Simulation summary

| compound | space group | case | theory | remark | result | experiment |
|---|---|---|---|---|---|---|
| KReO4 | C2/c | Cs substituting for K, 1 in 4 | r²SCAN | - | lattice constant a 8.267 Å; b lattice parameter 12.79 Å; unit cell dimension c 5.843 Å; average distance from the dopant site to its 8 nearest neighbors 2.995 Å; relative change in mean atomic volume 7.183 % | - |
| KLi2YI6 | R3 | - | diffusion Monte Carlo on cohesion (with LDA's fixed nodes, against r²SCAN+rVV10) | - | DMC correction to the cohesive energy -0.03 eV per atom | - |
| manganese disulphide (MnS2) | P63mc | ultrathin sheet, 4L | rev-vdW-DF2 | - | E_vac − EF 5.94 eV | - |
| Ag2ZnAsS4 | I-4 | Si-on-As substitution (Si_{As}), 1 out of 4 | LDA | doubtful: the cells may differ in a second way, such as a distortion that only some of them made, so their differences needn't come from the stated change | density of states within about 0.4 eV of the Fermi energy 0.184 states/eV per atom | - |
| La5Cu3 | P4/mmm | - | r²SCAN | - | net magnetization 0.00 μB/atom | - |
| Y4SnC2Bi | P-6m2 | - | r²SCAN | - | Vzz(Sn) -42.6 ×10²¹ V/m²; EFG asymmetry (Sn) 0.00; Vzz(C) 0.47 ×10²¹ V/m²; EFG asymmetry (C) 0.00; Vzz(Bi) -82.8 ×10²¹ V/m²; EFG asymmetry (Bi) 0.00 | - |
| ordered AlP0.25Sb0.75 | R3m | - | r²SCAN | - | lattice constant a 4.246 Å; unit cell dimension c 41.72 Å; D_calc 3.856 g/cm³; average nearest-neighbour interatomic distance 2.556 Å | - |
| La2Cu2Mg | Immm | - | PBEsol | - | ΔEf -0.13 eV per atom | - |
| Zr2Al4C5 | R-3m | - | r²SCAN | - | real part of the relative permittivity at 633 nm 4.6; absorptive part ε2 of the complex permittivity for 633 nm light 15 | - |
| lanthanum dihydride (110) (Fm-3m)/lanthanum zirconate (110) (Fd-3m) stack | - | - | r²SCAN+rVV10 | - | shortest nearest-neighbor distance across the interface 2.06 Å; dipole-induced potential shift at the interface -0.60 eV | - |
| Ba2SrNSb | P4/mmm | in the unit cell of Ba2SrNBi | HSE06 | - | calculated bandgap 0.36 eV | - |
| Sr2TaN3 | C2/c | Sr monovacancy (V_{Sr}), 8f site at (0.24, 0.2, 0.86), most favorable growth conditions for the defect | r²SCAN with HSE06 band edges | further charges may be stable | defect formation enthalpy with the Fermi energy at midgap 2.29 eV | - |
| CoMnSe4 | P2/m | - | r²SCAN+rVV10 | - | g(EF) 0.42 per eV per atom | - |
| cadmium germanium arsenide (110) (I-42d)/indium phosphide (110) (F-43m) interface | - | - | r²SCAN+rVV10 with dielectric-dependent hybrid r²SCAN band edges | not checked against measurements | valence band step from InP to CdGeAs2 0.48 eV; conduction band step from InP to CdGeAs2 -0.60 eV | - |
| Li2PbMgCl6 | R3 | - | r²SCAN | - | calculated bandgap 4.59 eV | - |
| Sc6Se2S3 | C2/m | (010) surface, 5.5 Å film | PBEsol | - | E_vac − EF 3.51 eV | - |
| Mo3Mn | Pm-3n | - | r²SCAN | - | Vzz(Mo) 10.5 ×10²¹ V/m²; EFG asymmetry (Mo) 0.03; Mo quadrupolar coupling constant CQ (absolute value) 5.60 MHz; highest NQR transition frequency for Mo 1.68 MHz; Vzz(Mn) 0.00 ×10²¹ V/m² | - |
| CsK2PdO2 | Pnnm | - | r²SCAN+rVV10 shifted to the HSE06 gap | - | zero-frequency electronic refractive index 1.94; high-frequency dielectric constant 3.77; 589 nm refractive index 1.81; optical anisotropy Δn in the long-wavelength limit 0.107; Δn at 589 nm 0.337; photon energy at which the direct absorption coefficient reaches 1 μm⁻¹ 1.90 eV | - |
| Pb2Bi2Te4Se | P-3m1 | - | phonons at Γ and the response to a field (r²SCAN+rVV10) | - | zero-frequency dielectric constant ε(0) given to AMSET 101.4; effective polar optical phonon energy ħω_po 16 meV | - |
| PrNiB4 | I4/mmm | - | r²SCAN | - | reflectivity (450 nm) 39 %; reflectivity (550 nm) 45 %; reflectivity (633 nm) 47 %; reflectivity (650 nm) 47 % | - |
| aluminum(100) (Fm-3m)/barium zinc fluoride (010) (Cmc21) stack | - | - | r²SCAN+rVV10 | - | shortest nearest-neighbor distance across the interface 2.02 Å; dipole-induced potential shift at the interface 1.62 eV | - |
| cubic perovskite caesium calcium fluoride | - | Er-on-Ca substitution (Er_{Ca}) | DD-RSH-CAM | further charges may be stable; 4f levels left out | (+/0) thermodynamic transition level above the valence band edge 11.51 eV; (+/0) thermodynamic transition level below the conduction band edge 1.39 eV; (0/-) thermodynamic transition level above the valence band edge 11.99 eV; (0/-) thermodynamic transition level below the conduction band edge 0.91 eV | - |
| rhenium(VI) oxytetrafluoride (ReOF4) | C2/c | - | BEEF-vdW | - | average volume per atom 15.7 Å3/atom | volume 14.83 Å³/atom (diffraction) |
| nickel disilicide (111) (Fm-3m)/Sr3GaN3(0001) (P63/m) stack | - | - | r²SCAN+rVV10 | this method failed a lab check: work of separation | work of separation W_sep 2.02 J/m^2 | - |
| C13H20Cl2N2Ru | Cc | - | HSE06 | - | calculated lowest direct bandgap 4.00 eV; calculated band-gap energy (incl. SOC) 3.99 eV | - |
| Y6SbAs3Se2 | C2/m | - | r²SCAN+rVV10 | - | Im ε_inter at ħω = 3 eV 8.7; Im ε_inter at ħω = 5 eV 8.8 | - |
| olivine-type calcium thiosilicate | - | N-on-S substitution (N_{S}), 4c position, (x, y, z) = (0.05, 0.25, 0.72), growth chemical potentials minimizing the defect's E_form | r²SCAN with HSE06 band edges | - | charge-state +2 formation energy (EF at the VB maximum) 2.52 eV; charge-state +1 formation energy (EF at the VB maximum) 2.86 eV; charge-state 0 formation energy (EF at the VB maximum) 3.27 eV; charge-state -1 formation energy (EF at the VB maximum) 4.36 eV | - |
| orthorhombic perovskite-structured calcium zirconate (001)–indium(101) interface | - | - | r²SCAN+rVV10 with HSE06 band edges | - | n-type barrier height 1.61 eV | - |
| Hf3Ag2 | I4/mmm | - | r²SCAN | - | incompressibility 119 GPa | - |
| rhodium orthovanadate (RhVO4) | I41md | - | r²SCAN+U | - | net magnetization 0.00 T | - |
| chromium thiochloride (CrSCl) | Pmmn | - | r²SCAN+rVV10 | - | in-plane effective electron mass m*e,∥ 0.38 m_e; m*_DOS (electrons) 2.7 m_e; Nc at 300 K 1.1e+20 per cm³; energy separation to the next conduction band of the same spin 0.00 eV; absolute energy difference between the majority- and minority-spin conduction band edges 1.02 eV; hole effective mass 0.92 m_e | - |
| V3Sb(110) (Pm-3n)/aluminum arsenide (110) (F-43m) stack | - | - | r²SCAN+rVV10 | - | shortest nearest-neighbor distance across the interface 2.48 Å; dipole-induced potential shift at the interface -0.621 eV | - |